DFT results

With vdW-DF-cx, we obtain for MgAs2Te2Se2 [R-3m] a mean atomic volume of 25 Å3/atom.
Calculations on NbRu2Mn [Fm-3m] with DFT (r2SCAN) yield a mean atomic volume of 15 Å3/atom.
With DFT (r2SCAN), we obtain for wurtzite zinc polonide (+1% biaxial strain in the (0001) plane) a mean atomic volume of 32 Å3/atom. Measurements on unstrained ZnPo (F-43m) find a volume of 31.39 Å³/atom (diffraction).
Calculations on ZrAgAl [P-6m2] with DFT (r2SCAN) yield a mean atomic volume of 19 Å3/atom.
Calculations on BaGe7N10 [Pc] with hybrid DFT (HSE06) yield a mean atomic volume of 14 Å3/atom.
With DFT (r2SCAN), we obtain for SrMnPdAs2 [I-4m2] a mean atomic volume of 21 Å3/atom.
With PBEsol+D3(BJ), we obtain for ordered CdSe0.5Te0.5 [P-4m2] a mean atomic volume of 30 Å3/atom.
Calculations on chlorotrifluoromethane [Cmc2_1] (at 8 GPa) with BLYP+D3(BJ) yield a mean atomic volume of 12 Å3/atom.
Calculations on Nb2FeZn [Cmmm] with DFT (r2SCAN) yield a mean atomic volume of 15 Å3/atom.
Calculations on ScRh4In3 [R-3m] with r2SCAN+SOC yield a mean atomic volume of 16 Å3/atom.
With r2SCAN+U, we obtain for a chemically disordered alloy of Mn0.833Ni2.167V2O8 [Cmce] a mean atomic volume of 11 Å3/atom.
With DFT (r2SCAN), we obtain for Pd6AuGe [P4/mmm] a mean atomic volume of 15 Å3/atom.
With DFT (r2SCAN), we obtain for scheelite-type yttrium arsenate a mean atomic volume of 12 Å3/atom. Measurements on YAsO4 (I41/amd) find a volume of 12.40 Å³/atom (diffraction).
Calculations on Ni2GaSi3 [P4_2/mcm] with DFT (r2SCAN) yield a mean atomic volume of 13 Å3/atom.
Calculations on ordered Cs0.5Rb1.5Te0.25Se0.75 [Fmm2] with N12 yield a mean atomic volume of 47 Å3/atom.
With DFT (r2SCAN), we obtain for Pd2Au3Zn4 [C2/m] a mean atomic volume of 15 Å3/atom.